DFT results

Q: What does PBEsol give for Cu4Cd2HfSnS8 (Amm2) (+0.8% uniaxial deformation along [100])?
A: The calculated band gap Eg is 0.4 eV.

Q: What does HSE06 give for RuBe8Ge3Si4P16 (I-4)?
A: The calculated band gap Eg is 1.4 eV.

Task: estimate the r2SCAN result for LuCuO2 (P6_3/mmc).
Answer: calculated band gap Eg 2.8 eV

Task: estimate the rMS-RPBEl result for cubic perovskite BaNbO3 (Pm-3m).
Answer: calculated band gap Eg 0.0 eV

Task: estimate the r2SCANh result for WAl31Bi16P16 (C2).
Answer: calculated band gap Eg 0.7 eV

Q: What does PBE0 give for K2CuNbS4 (Fddd)?
A: The calculated band gap Eg is 3.8 eV.

Task: estimate the HLE17 result for α-aluminum(III) oxide (using the r²SCAN-relaxed structure).
Answer: calculated band gap Eg 7.0 eV
In experiments on it, the band gap is 8.8 eV (α, 300 K).

Q: What does HSE06 give for CdScNpO6 (P-31c)?
A: The calculated band gap Eg is 2.9 eV.

Task: estimate the HSE06 result for U2I6Br (P1).
Answer: calculated band gap Eg 0.7 eV

Q: What does HSE06 give for Ag3GaBr2F6 (C2/m)?
A: The calculated band gap Eg is 0.0 eV.

Q: What does GW (G₀W₀@PBE) give for NaLiSrSiO4 (I-4) (biaxially strained by -2% in the (001) plane)?
A: The calculated band gap Eg is 7.2 eV.

Task: estimate the HSE06 result for Ba4AsSe2Br (P2/m).
Answer: calculated band gap Eg 1.1 eV

Task: estimate the HSE06 result for a (110)-oriented surface of Pd4Te (P-42_1c) (7.6 Å thick film).
Answer: calculated band gap Eg 0.0 eV

Q: What does HSE06 give for CuZn2AlSe4 (I-42m)?
A: The calculated band gap Eg is 2.2 eV.

Task: estimate the HSE06 result for CaIrBO5 (P-1).
Answer: calculated band gap Eg 0.8 eV

Q: What does HSE06 give for calcium metatantalate (P-3)?
A: The calculated band gap Eg is 5.9 eV.
Measurements on CaTa2O6 (phase not stated) find a band gap of 4.0 eV.

Q: What does HSE06+D3 give for PbH3Cl (Cmc2_1) (at p = 1 GPa)?
A: The calculated band gap Eg is 4.7 eV.

Q: What does r2SCAN+U+rVV10 give for V2B2N2(BF4)F3 (P312)?
A: The calculated band gap Eg is 2.6 eV.

Task: estimate the HSE06 result for Cs2BaP2O6 (R-3m).
Answer: calculated band gap Eg 6.0 eV

Q: What does r2SCAN+U+rVV10 give for VSbO4Se (P2_1)?
A: The calculated band gap Eg is 0.7 eV.

Task: estimate the HSE06 result for MgBe8P6 (P2_1/m).
Answer: calculated band gap Eg 1.5 eV

Task: estimate the rVV10+SOC result for neptunyl difluoride (R-3m) (+2% uniaxial deformation along [11-20]).
Answer: calculated band gap Eg 0.2 eV

Task: estimate the HISS+SOC result for a film, in (101) orientation, of Ca5Ag4Zn (film thickness ~7 Å, {510}-oriented with respect to the parent cubic axes, Au in place of the outermost Ag).
Answer: calculated band gap Eg 0.0 eV

Q: What does DD-RSH-CAM with spin-orbit coupling give for CdBeS2 (I-42d)?
A: The calculated band gap Eg is 4.1 eV.

Q: What does DD-r2SCANH with spin-orbit coupling give for Li2MgBr4 (I4/mmm)?
A: The calculated band gap Eg is 6.5 eV.

Task: estimate the G0W0 with spin-orbit coupling result for monoclinic AlNbO4 (C2/m).
Answer: calculated band gap Eg 5.9 eV

Q: What does r2SCAN+rVV10 give for Rb4Pu3HfTe8 (R-3m)?
A: The calculated band gap Eg is 0.0 eV.

Task: estimate the HSE06 result for Ce3Pt3Bi4 (I-43d).
Answer: calculated band gap Eg 0.0 eV
Experimentally, it has a band gap of 0.01 eV (single crystal, transport gap, twice the activation energy, fitted above about 50 K, resistivity and Hall effect).

Task: estimate the HSE06 result for Sr3LaV2O8 (Amm2).
Answer: calculated band gap Eg 1.8 eV

Task: estimate the r2SCAN+rVV10 result for a (101)-oriented surface of V5W4Cr (P4/mmm) (11.8 Å thick film).
Answer: calculated band gap Eg 0.0 eV

Task: estimate the PBE0 result for Cu2GaAlO4 (P-3m1) (-0.8% biaxial strain in the (0001) plane).
Answer: calculated band gap Eg 3.2 eV
As measured, unstrained CuAl0.5Ga0.5O2 (alloy, R-3m) has a band gap of 2.84 eV (optical absorption).

Q: What does HSE06 give for BaSn2S3 (C2/c)?
A: The calculated band gap Eg is 2.2 eV.